tetragonal CsTl2MnBr5 in I4/mcm
functional: r2SCAN+U+rVV10
occupied Mn 3d band center relative to the valence band maximum: -3.24 eV
electron occupation of the 4p subshell per bromine atom: 5.5
occupied Br 4p band center relative to the valence band maximum: -1.65 eV

rhombohedral Ca3La4O9 in R3, electrons in the conduction band
functional: HSE06 with spin–orbit coupling
maximum PF/τ at 300 K: 2.9 ×10¹⁰ W/(m K² s)
maximum PF/τ at 600 K: 7.6 ×10¹⁰ W/(m K² s)
maximum PF/τ at 900 K: 12 ×10¹⁰ W/(m K² s)

Zr2(AsO4)2(SO4) in Cc
functional: hybrid DFT (HSE06)
optical dielectric constant: 2.72
refractive index (RI): 1.65
birefringence magnitude: 0.029
sub-gap reflectivity R: 0.060
electronic polarisability: 24.5 Å³ per formula unit

trigonal PoSe2 in P-3m1, temperature: 600, bands: hse06, carriers: holes, doping: 19
functional: r2SCAN's bands fitted to HSE06's (with spin-orbit coupling)
SOC-included HSE06 gap of the input bands: 0.16 eV

c-Si, selenium-hydrogen pair (Se_Si–H_i)
functional: DFT (r2SCAN)
complex binding energy for Se_Si (q = 0) + H_i (q = +1) -> (Se_Si-H_i) (q = +1) (energy cost of separating the pair): 1.71 eV
complex binding energy for Se_Si (q = +1) + H_i (q = -1) -> (Se_Si-H_i) (q = 0) (energy cost of separating the pair): 1.49 eV

monoclinic K3PuF6 in P21/c
functional: r2SCAN+U
electron occupation of the 2p subshell per fluorine atom: 5.6
occupied F 2p band center relative to the valence band maximum: -5.04 eV

orthorhombic CuS2TaO7 in Cmcm
functional: GW (G0W0@PBE)
calculated bandgap: 2.5 eV

interfacial carbon impurity on silicon lattice sites, Pt2Si(001) on Si(001), areal density 1.69 × 10¹⁴ cm⁻²
functional: DFT (r2SCAN)
remark: another sort of site lies lower; the contact is strongly strained; a lone dopant may differ; an idealized interface; this method failed its lab check
relative energy when substituting for Si in the bulk-like region of Si (main interface site = 0): 0.35 eV
energy at the substitutional site in the seventh Si atomic layer relative to the main interface site: 0.23 eV
energy at the substitutional site in the third Si atomic layer relative to the main interface site: 0.00 eV
energy at the substitutional site in the second Si atomic layer relative to the main interface site: 0.37 eV
energy on the substitutional site in the first atomic layer of Si relative to the main interface site: 0.35 eV
dopant energy on the Pt sublattice deep inside Pt2Si, relative to the primary interface site: 2.66 eV

tetragonal HfTa4W5 in P4/mmm, under +3.6% shear between [100] and [001]
functional: r2SCAN+rVV10
near-Fermi-level density of states (DOS, window half-width ≈ 0.2 eV): 0.881 states/eV per atom

3R-MoSe2 in R3m
functional: r2SCAN+rVV10
vibrational contribution to the free energy at 50 K: 38 meV/atom
vibrational contribution to the free energy at 100 K: 35 meV/atom
vibrational contribution to the free energy at 200 K: 20 meV/atom
vibrational contribution to the free energy at 298 K: -5 meV/atom
vibrational contribution to the free energy at 600 K: -124 meV/atom
vibrational contribution to the free energy at 1000 K: -340 meV/atom

orthorhombic Ba3SrGe2 in Ibam
functional: r2SCAN with spin–orbit coupling
remark: The undoped crystal's own electrons and holes change the coefficient by 10 μV/K or more up to 10¹⁹ per cm³ at 300 K, up to 10¹⁹ at 600 K and up to 10²⁰ at 900 K, and the second set's often at heavier doping and lower temperature too. Those values, of which some even have their sign reversed, hang on the gap, and on giving electrons and holes the same relaxation time. r2SCAN usually makes a gap too narrow. HSE06 gives these bands a gap of 0.24 eV
thermoelectric power of the undoped crystal parallel to the c axis at 300 K: -122 μV/K
thermoelectric power of the undoped crystal parallel to the c axis at 600 K: -65 μV/K
thermoelectric power of the undoped crystal parallel to the c axis at 900 K: -33 μV/K

monoclinic Ba2Mg3Ga2 in C2/m
functional: DFT (r2SCAN)
C46: -1.4 GPa

CaZn9Al2 in I41/amd
functional: DFT (r2SCAN)
Drude plasma frequency: 4.39 eV
r.m.s. Fermi speed: 6.73 ×10⁵ m/s
λ × ρ0: 18.3 ×10⁻¹⁶ Ω m²
minimum plasma frequency: 3.92 eV
largest intraband plasma frequency: 5.19 eV
electrical resistivity times electron mean free path (ρ·λ) for transport along the best axis: 13.6 ×10⁻¹⁶ Ω m²

tetragonal MnFe3Ni2 in P4mm, (110)-oriented surface, 8.0-Å-thick slab
functional: DFT (PBEsol)
near-Fermi-level density of states (DOS, window half-width ≈ 0.2 eV): 1.091 states/eV per atom
spin polarisation in the vicinity of the Fermi level: -60.99 %
max. atomic spin moment ms: 3.603 μB

tetragonal Ga2GeTe in I-42d, substitutional silicon on the gallium site
functional: r2SCAN+rVV10 with HSE06 band edges
charge-state transition level (+/-) referenced to the VBM: 1.03 eV
charge-state transition level (+/-) under the CBM: 0.10 eV

orthorhombic ScNiP in Pnma, (001)-oriented surface, 10.5-Å-thick slab
functional: hybrid DFT (HSE06)
near-Fermi-level density of states (DOS, window half-width ≈ 0.2 eV): 0.319 states/eV per atom

tetragonal MnGeO4 in I41md
functional: r2SCAN+U shifted to the HSE06 gap
ordinary refractive index at 589 nm: 2.46
RI at 589 nm (along c): 2.62

monoclinic SrMnOSe in P21/m
functional: DFT (r2SCAN)
B/G ratio: 2.38
longitudinal elastic wave velocity (vl): 3.86 km s⁻¹
transverse sound velocity: 2.01 km s⁻¹
average speed of sound: 2.24 km s⁻¹
Debye temperature θD: 237 K
minimum lattice thermal conductivity κ_min: 0.55 W m-1 K-1

tetragonal BaMnSb2 in P4/nmm
functional: PET-OMat-S (machine-learned potential)
volume per atom: 31 Å^3/atom
expt.: BaMnSb2 (I4/mmm): volume 31.22 Å³/atom (diffraction)

hexagonal Y3PtAl3Sn2 in P-62m
functional: DFT (r2SCAN)
average Y Bader charge: 1.58 e
average Pt Bader charge: -3.66 e
average Al Bader charge: 0.99 e
average Sn Bader charge: -2.03 e

LaTiPt2Ga in I-4m2
functional: DFT-LDA
calculated bandgap: 0.0 eV

Ga0.06Ge0.37As0.26S0.31 glass
functional: r2SCAN+rVV10
remark: a learned potential made the glass
harmonic phonon specific heat at 100 K: 0.242 J/(g K)
harmonic phonon specific heat at 150 K: 0.310 J/(g K)
harmonic phonon specific heat at 200 K: 0.347 J/(g K)
harmonic phonon specific heat at 250 K: 0.367 J/(g K)
harmonic phonon specific heat at 300 K: 0.380 J/(g K)
harmonic phonon specific heat at 400 K: 0.393 J/(g K)

tetragonal Y3PdAg2 in P4/mmm, substitutional nickel on the palladium site, on 1 of 4 sublattice sites
functional: vdW-DF-C09
near-Fermi-level density of states (DOS, window half-width ≈ 0.4 eV): 0.781 states/eV per atom

tetragonal Ta3Nb in P4/mmm
functional: r2SCAN+rVV10
volume per atom: 18 Å^3/atom